{"compound": "pyrite-type zinc dioxide", "method": "r2SCAN", "modulus of rigidity [GPa]": 71.8, "E [GPa]": 188, "Poisson's ratio": 0.31, "density [g/cm³]": 5.59, "bulk modulus B [GPa]": 164, "Ranganathan–Ostoja-Starzewski anisotropy index": 0.00, "measured": "density = 5.6 g/cm³ (cubic, X-ray density, Z = 4); ZnO2 (Pa-3): bulk modulus = 174 GPa (nanostructure, compression to 36 GPa at room temperature)"}
{"compound": "NdRh6Sb4", "space_group": "P-6m2, no. 187", "method": "r2SCAN", "modulus of rigidity [GPa]": 52, "E [GPa]": 142}
{"compound": "Sc4Pd2CuZn", "space_group": "R-3m, no. 166", "method": "r2SCAN", "modulus of rigidity [GPa]": 39.3, "E [GPa]": 105, "Poisson's ratio": 0.33, "density [g/cm³]": 6.08, "bulk modulus B [GPa]": 105, "Ranganathan–Ostoja-Starzewski anisotropy index": 0.13}
{"compound": "Zr4InN2", "space_group": "Cmcm, no. 63", "method": "r2SCAN", "modulus of rigidity [GPa]": 91.6, "E [GPa]": 232, "Poisson's ratio": 0.26, "density [g/cm³]": 7.27, "bulk modulus B [GPa]": 163, "Ranganathan–Ostoja-Starzewski anisotropy index": 0.26}
{"compound": "Na2GeTeO6", "space_group": "R3", "method": "r2SCAN", "modulus of rigidity [GPa]": 49, "E [GPa]": 126}
{"compound": "MgV3O8", "space_group": "P21/c, no. 14", "method": "r2SCAN+U", "modulus of rigidity [GPa]": 45.8, "E [GPa]": 120, "Poisson's ratio": 0.31, "density [g/cm³]": 3.40, "bulk modulus B [GPa]": 99.3, "Ranganathan–Ostoja-Starzewski anisotropy index": 0.49, "measured": "MgV3O8 (orthorhombic): density = 3.39 g/cm³ (observed density)"}
{"compound": "Hf3Rh2Cu", "space_group": "P4/mmm, no. 123", "method": "r2SCAN", "modulus of rigidity [GPa]": 43.4, "E [GPa]": 120, "Poisson's ratio": 0.38, "density [g/cm³]": 13.1, "bulk modulus B [GPa]": 171, "Ranganathan–Ostoja-Starzewski anisotropy index": 1.4}
{"compound": "MgPt3Ga2", "space_group": "P63/mmc, no. 194", "method": "r2SCAN", "modulus of rigidity [GPa]": 59, "E [GPa]": 157}
{"compound": "La2MnRh4Ge3", "space_group": "P-4m2, no. 115", "method": "r2SCAN", "modulus of rigidity [GPa]": 41.4, "E [GPa]": 112, "Poisson's ratio": 0.36, "density [g/cm³]": 8.60, "bulk modulus B [GPa]": 134, "Ranganathan–Ostoja-Starzewski anisotropy index": 0.23}
{"compound": "HfTi", "space_group": "Cmcm, no. 63", "method": "r2SCAN", "modulus of rigidity [GPa]": 60.3, "E [GPa]": 153, "Poisson's ratio": 0.27, "density [g/cm³]": 9.47, "bulk modulus B [GPa]": 109, "Ranganathan–Ostoja-Starzewski anisotropy index": 0.22}
{"compound": "La2NSeF", "space_group": "P21/m, no. 11", "method": "r2SCAN", "modulus of rigidity [GPa]": 36, "E [GPa]": 92}
{"compound": "LiRaAs", "space_group": "P63/mmc, no. 194", "method": "r2SCAN+rVV10", "modulus of rigidity [GPa]": 27.3, "E [GPa]": 65.8, "Poisson's ratio": 0.20, "density [g/cm³]": 5.88, "bulk modulus B [GPa]": 37.0, "Ranganathan–Ostoja-Starzewski anisotropy index": 0.08}
{"compound": "MoPd4", "space_group": "R-3m, no. 166", "method": "r2SCAN+rVV10", "modulus of rigidity [GPa]": 57, "E [GPa]": 157}
{"compound": "BaAl4O7", "space_group": "Pnma, no. 62", "method": "r2SCAN", "modulus of rigidity [GPa]": 50.3, "E [GPa]": 125, "Poisson's ratio": 0.24, "density [g/cm³]": 3.63, "bulk modulus B [GPa]": 79.9, "Ranganathan–Ostoja-Starzewski anisotropy index": 0.27}
{"compound": "Mo3Si4As4Se2S6", "space_group": "Cm, no. 8", "method": "r2SCAN", "modulus of rigidity [GPa]": 18, "E [GPa]": 45}
{"compound": "Ti2Mn", "space_group": "I4/mmm, no. 139", "method": "r2SCAN", "modulus of rigidity [GPa]": 39}
{"compound": "La3P2Se", "space_group": "P-3m1, no. 164", "method": "r2SCAN+rVV10", "modulus of rigidity [GPa]": 45.1, "E [GPa]": 113, "Poisson's ratio": 0.25, "density [g/cm³]": 5.55, "bulk modulus B [GPa]": 77.0, "Ranganathan–Ostoja-Starzewski anisotropy index": 1.0}
{"compound": "Ti2Mn3Al", "space_group": "P63/mmc, no. 194", "method": "PBEsol", "modulus of rigidity [GPa]": 83, "E [GPa]": 219}
{"compound": "GdBi15Te15Se16S", "space_group": "P1, no. 1", "method": "r2SCAN+rVV10", "modulus of rigidity [GPa]": 13, "E [GPa]": 34}
{"compound": "C7H8N2O4S", "space_group": "P-1", "method": "r2SCAN+rVV10", "modulus of rigidity [GPa]": 6.1, "E [GPa]": 16.1, "Poisson's ratio": 0.32, "density [g/cm³]": 1.72, "bulk modulus B [GPa]": 13.7, "Ranganathan–Ostoja-Starzewski anisotropy index": 4.4}
{"compound": "CoTeSe", "space_group": "P213, no. 198", "method": "r2SCAN", "modulus of rigidity [GPa]": 50.7, "E [GPa]": 124, "Poisson's ratio": 0.22, "density [g/cm³]": 7.62, "bulk modulus B [GPa]": 75.3, "Ranganathan–Ostoja-Starzewski anisotropy index": 0.00}
{"compound": "Sr5AgIn4", "space_group": "P4/mmm, no. 123", "method": "r2SCAN", "modulus of rigidity [GPa]": 18.3, "E [GPa]": 45.7, "Poisson's ratio": 0.25, "density [g/cm³]": 5.10, "bulk modulus B [GPa]": 30.8, "Ranganathan–Ostoja-Starzewski anisotropy index": 1.0}
{"compound": "CuAlI4", "space_group": "P-43n, no. 218", "method": "r2SCAN+rVV10", "modulus of rigidity [GPa]": 4, "E [GPa]": 11}
{"compound": "CaCuO2", "space_group": "Cmmm", "method": "r2SCAN+U+rVV10", "modulus of rigidity [GPa]": 48, "E [GPa]": 128}